Simulation summary

LiAg (P-6m2) by GGA-PBE -> average volume per atom 16.7 Å³ per atom; vs expt.: LiAg (Pm-3m): volume 15.90 Å³/atom (diffraction)
MoMn3B4 (Pmn21) by r²SCAN -> magnetization M 0.90 μ_B/atom
zinc-blende CdS (F4̄3m, cubic), at 8 GPa by r²SCAN -> average volume per atom 22.8 Å³ per atom; vs expt.: CdS (F-43m) at ambient pressure: volume 24.81 Å³/atom (diffraction)
H-LaBO₃ by r²SCANh -> average volume per atom 12.8 Å³ per atom; vs expt.: volume 12.86 Å³/atom (diffraction)
hexagonal NiSe (P63/mmc) by GGA-PBEsol (remark: doubtful: the k-mesh, or the interpolation on it, may be too coarse) -> room-temperature resistivity 25.3 μΩ-cm
RbTlSe (P4̄3m, cubic) by r²SCAN+rVV10 -> bulk elastic modulus 22 GPa
SiGe (Cc), -1% biaxial strain in the (010) plane by CHGNet 0.3.0 (machine-learned potential) -> average volume per atom 21.9 Å³ per atom
CrB-type NiB, at 6 GPa by PET-OMat-S (machine-learned potential) -> average volume per atom 7.8 Å³ per atom; vs expt.: NiB (Cmcm) at ambient pressure: volume 8.02 Å³/atom (diffraction)
antifluorite Na2S (Fm-3m), -2% biaxial strain in the (001) plane by GGA-PBEsol -> D_calc 1.944 g/cm3, mean nearest-neighbor separation 2.788 Å, shortest S nearest-neighbour distance 2.788 Å, largest S–ligand distance in the first coordination shell 2.788 Å, relative change in the (001) interplanar spacing 1.250 %; vs expt.: unstrained Na2S (Fm-3m): density 1.9 g/cm³
HfO2: monoclinic HfO2 with 1 F, 1 La and 1 O added, and 1 Hf removed, in charge state −2, structure dff08c by PBEsol -> E − E_initial -0.32 eV
Sc3Co2NiC3 (Ama2) by r²SCAN -> magnetization M 0.06 μ_B/atom
Ca₂(CN₂)Te (C2/m, monoclinic) by r²SCAN+rVV10 -> formation energy -1.31 eV per atom
Au4Sn5 (I4/m), wavelength: 633, thickness: 10 by PBEsol, from the optical spectrum -> ħω_p (Drude) 5.15 eV
GdIrPt (P4122) by r²SCAN -> shear modulus G 81.2 GPa, Young's modulus E 213 GPa
CdZn₄Se₅ (I4̄m2, tetragonal) by HSE -> calculated minimum direct energy gap 2.11 eV; vs expt.: Cd0.2Zn0.8Se (alloy, zincblende, F-43m): band gap 2.37 eV (film, 300 K, spectroscopic ellipsometry)
K₂PdS₂ (Immm, orthorhombic) by r²SCAN -> energy required to release solid S 1.61 eV per atom, first-stage gravimetric sulfur release capacity 12.9 %
CsUNbO₆ (P2₁/c, monoclinic) by r²SCAN -> bulk elastic modulus 34 GPa
HfAuBe (P6̄2m, hexagonal) by r²SCAN -> formation energy -0.38 eV per atom
Zr2Be (I4/mcm) by r²SCAN -> magnetization M 0.00 μ_B/atom
Li₂CdO₂ (Fdd2, orthorhombic) by r²SCAN -> magnetization M 0.00 μ_B/atom
Y4NiCu3Si4 (P-6m2) by GGA-PBEsol -> average volume per atom 17.9 Å³ per atom
WMoTe4 (P-6m2) by rev-vdW-DF2 -> bulk elastic modulus 40 GPa
tetragonal YC2 (I4/mmm) by r²SCAN+rVV10 -> DOS within ~0.2 eV of E_F 0.243 states/eV per atom, mean Fermi velocity ⟨v_F⟩ 9.659 10⁵ m/s
IrAl3 (P63/mmc), -4.5% biaxial strain in the (0001) plane by GGA-PBEsol -> DOS within ~0.2 eV of E_F 0.237 states/eV per atom, strain-induced change in total energy 94.96 meV atom⁻¹, mean in-plane stress σ_∥ (positive = tensile) -24.34 GPa